{"formula": "hexagonal zinc sulfide (ZnS)", "case": "started as wurtzite", "xc": "DFT-PBEsol", "lowest zone-centre optic mode frequency (negative when imaginary) [cm-1]": 69.06, "direction-averaged CLTE at 300 K [ppm/°C]": 6.473, "linear thermal expansion coefficient perpendicular to the c axis at 300 K [ppm/°C]": 6.801, "αc at 300 K [ppm/°C]": 5.818, "Grüneisen γ(300 K)": 0.787, "Cp at 300 K [J/(mol K)]": 45.20, "expt.": "linear thermal expansion coefficient = 6.2 10⁻⁶/K (wurtzite 2H, 298 K, average coefficient); ZnS (phase not stated): Grüneisen parameter = 0.76 (298 K); ZnS (zincblende, F-43m): heat capacity = 46.1 J/(mol K) (300 K)"}
{"formula": "hexagonal titanium diboride (TiB2)", "xc": "DFT-PBEsol", "lowest zone-centre optic mode frequency (negative when imaginary) [cm-1]": 525.5, "direction-averaged CLTE at 300 K [ppm/°C]": 4.660, "linear thermal expansion coefficient perpendicular to the c axis at 300 K [ppm/°C]": 3.437, "αc at 300 K [ppm/°C]": 7.107, "Grüneisen γ(300 K)": 1.281, "Cp at 300 K [J/(mol K)]": 43.74, "expt.": "linear thermal expansion coefficient = 8.1 10⁻⁶/K (AlB2 type), linear thermal expansion coefficient = 6.6 10⁻⁶/K (hexagonal, in the basal plane, 298 to 1273 K), linear thermal expansion coefficient = 8.6 10⁻⁶/K (hexagonal, along c, 298 to 1273 K), heat capacity = 44.3 J/(mol K) (298 K)"}
{"formula": "PaHfTc2", "sg": "Fm-3m", "xc": "PET-OMat, quasi-harmonic to first order, at constant pressure (on a structure that the potential relaxed and DFT didn't)", "constant-pressure heat capacity at 300 K from a machine-learning potential [J/(mol K)]": 97.6}
{"formula": "Ba2ZnAs2", "sg": "Ibam", "case": "element: Ba", "xc": "PET-OMAD, harmonic (on a structure that the potential relaxed and DFT didn't)", "MLIP ratio of the top to the bottom of the first phonon gap (1 if gapless)": 1.17, "zero-point energy from a machine-learned potential [meV atom⁻¹]": 19.9, "vibrational entropy at 298 K from a machine-learning potential [J/(mol K)]": 221.0, "harmonic phonon heat capacity at 298 K calculated with a machine-learned potential [J/(mol K)]": 121.5, "Ba-projected average phonon frequency ⟨ω⟩ (ML potential) [cm-1]": 77, "single-axis rms vibrational amplitude of barium at 298 K with a machine learning interatomic potential [Å]": 0.117}
{"formula": "Be2NH", "sg": "R-3m", "xc": "PBEsol, harmonic", "ratio of upper to lower edge frequency of the lowest phonon band gap (PBEsol, 1 if no gap)": 2.07, "E_ZPE from PBEsol phonons [meV atom⁻¹]": 134.3, "harmonic lattice entropy at 298 K from PBEsol phonons [J/(mol K)]": 27.2, "isochoric heat capacity at T = 298 K from harmonic lattice dynamics (DFT-PBEsol) [J/(mol K)]": 48.8}
{"formula": "sodium (Na)", "sg": "P63/mmc", "xc": "PET-OMAD-S (machine-learned potential)", "remark": "doubtful", "direction-averaged CLTE at 300 K [ppm/°C]": 50.20, "linear thermal expansion coefficient perpendicular to the c axis at 300 K [ppm/°C]": 50.42, "αc at 300 K [ppm/°C]": 49.74, "Grüneisen γ(300 K)": 1.083, "Cp at 300 K [J/(mol K)]": 25.73, "entropy (298.15 K) [J/(mol K)]": 47.47, "expt.": "Na (Im-3m): linear thermal expansion coefficient = 70 10⁻⁶/K (273 to 323 K), linear thermal expansion coefficient = 71 10⁻⁶/K (253 to 373 K), heat capacity = 28.3 J/(mol K) (298 K), standard entropy = 12.2 cal/(mol K) (298 K, heat capacity integration); Na (bcc, Im-3m): Grüneisen parameter = 1.25; Na (phase not stated): linear thermal expansion coefficient = 71 10⁻⁶/K (mean, mostly over 0-100 C)"}
{"formula": "antifluorite magnesium stannide (Mg2Sn)", "xc": "PET-OMAD-S (machine-learned potential)", "lowest zone-centre optic mode frequency (negative when imaginary) [cm-1]": 185.9, "direction-averaged CLTE at 300 K [ppm/°C]": 17.49, "Grüneisen γ(300 K)": 1.466, "Cp at 300 K [J/(mol K)]": 72.63, "entropy (298.15 K) [J/(mol K)]": 107.37, "expt.": "linear thermal expansion coefficient = 16 10⁻⁶/K (300 K), Grüneisen parameter = 1.27 (high-temperature value, thermal expansion), heat capacity = 72.5 J/(mol K) (300 K), standard entropy = 24.25 cal/(mol K) (298 K)"}
{"formula": "Ni2Mn3F10", "sg": "C2/m", "xc": "PET-OMat, harmonic (on a structure that the potential relaxed and DFT didn't)", "MLIP ratio of the top to the bottom of the first phonon gap (1 if gapless)": 1, "zero-point energy from a machine-learned potential [meV atom⁻¹]": 46.8, "vibrational entropy at 298 K from a machine-learning potential [J/(mol K)]": 368, "harmonic phonon heat capacity at 298 K calculated with a machine-learned potential [J/(mol K)]": 327}
{"formula": "hexagonal diamond silicon (Si)", "sg": "P63/mmc", "xc": "PET-OMAD-S (machine-learned potential)", "lowest zone-centre optic mode frequency (negative when imaginary) [cm-1]": 82.74, "direction-averaged CLTE at 300 K [ppm/°C]": 3.375, "linear thermal expansion coefficient perpendicular to the c axis at 300 K [ppm/°C]": 7.579, "αc at 300 K [ppm/°C]": -5.034, "Grüneisen γ(300 K)": 0.526, "Cp at 300 K [J/(mol K)]": 20.15, "expt.": "Si (Fd-3m): Grüneisen parameter = 0.466 (295 K, from compiled thermal expansion); Si (cubic, Fd-3m): linear thermal expansion coefficient = 2.56 10⁻⁶/K (300 K); Si (diamond cubic, Fd-3m): linear thermal expansion coefficient = 2.6 10⁻⁶/K (300 K); Si (diamond structure, Fd-3m): linear thermal expansion coefficient = 2.6 10⁻⁶/K (298 K); Si (diamond, Fd-3m): heat capacity = 20 J/(mol K) (300 K)"}
{"formula": "Hf3TiH8", "sg": "I4/mmm", "xc": "DFT-PBEsol", "direction-averaged CLTE at 300 K [ppm/°C]": 5.649, "Grüneisen γ(300 K)": 1.298, "Cp at 300 K [J/(mol K)]": 117.01, "entropy (298.15 K) [J/(mol K)]": 149.8}
{"formula": "PtCdIn", "sg": "F-43m", "xc": "PBEsol, harmonic", "ratio of upper to lower edge frequency of the lowest phonon band gap (PBEsol, 1 if no gap)": 1, "E_ZPE from PBEsol phonons [meV atom⁻¹]": 20.4, "harmonic lattice entropy at 298 K from PBEsol phonons [J/(mol K)]": 129.3, "isochoric heat capacity at T = 298 K from harmonic lattice dynamics (DFT-PBEsol) [J/(mol K)]": 72.9}
{"formula": "HfSi31", "sg": "I-43m", "xc": "r2SCAN, harmonic", "upper-to-lower edge frequency ratio of the lowest phonon band gap (r2SCAN, 1 if no gap)": 1, "zero-point energy (r2SCAN) [meV atom⁻¹]": 59.7, "lattice vibrational entropy (r2SCAN, T = 298 K) [J/(mol K)]": 646}